Computed values

ZnBeGeSiN4 [I-4] by DFT (r2SCAN) -> volume per atom 10 Å³/atom
double perovskite Sr2AlTaO6 [Fm-3m], at 5 GPa by DFT-PBEsol -> volume per atom 11 Å³/atom
calcium fluoride (CaF₂) [Fm-3m, cubic] by DFT (LDA) -> volume per atom 13 Å³/atom; vs expt.: volume = 13.59 Å³/atom (298 K, diffraction)
BaCaPtSi3 [Fmmm] by DFT (r2SCAN) -> volume per atom 23 Å³/atom
V3Sb2 [C2/m] by r²SCAN+rVV10 -> volume per atom 18 Å³/atom
lithium barium silver telluride Li₃Ba₂AgTe₄ [Pmc2₁, orthorhombic] by DFT (r2SCAN) -> volume per atom 30 Å³/atom
Ru-Pt compound Ru₇Pt [P-6m2, hexagonal] by DFT (r2SCAN) -> volume per atom 14 Å³/atom
Ta3SiC [Cmcm] by DFT (r2SCAN) -> volume per atom 14 Å³/atom
potassium gold sulfide KAuS₅ [Ibam, orthorhombic] by DFT (r2SCAN) -> volume per atom 26 Å³/atom; vs expt.: volume = 24.59 Å³/atom (diffraction)
strontium stannate (SrSnO₃) [Imma, orthorhombic] by DFT (r2SCAN) -> volume per atom 13 Å³/atom; vs expt.: SrSnO3 (Pnma): volume = 13.07 Å³/atom (diffraction)
ordered Ta₀.₇₅Nb₀.₂₅CoGe [P-43m, cubic] by DFT (LDA) -> volume per atom 15 Å³/atom
Mg-Rh-Pd compound Mg₃RhPd₂ [P-3m1, trigonal] by DFT (r2SCAN) -> volume per atom 15 Å³/atom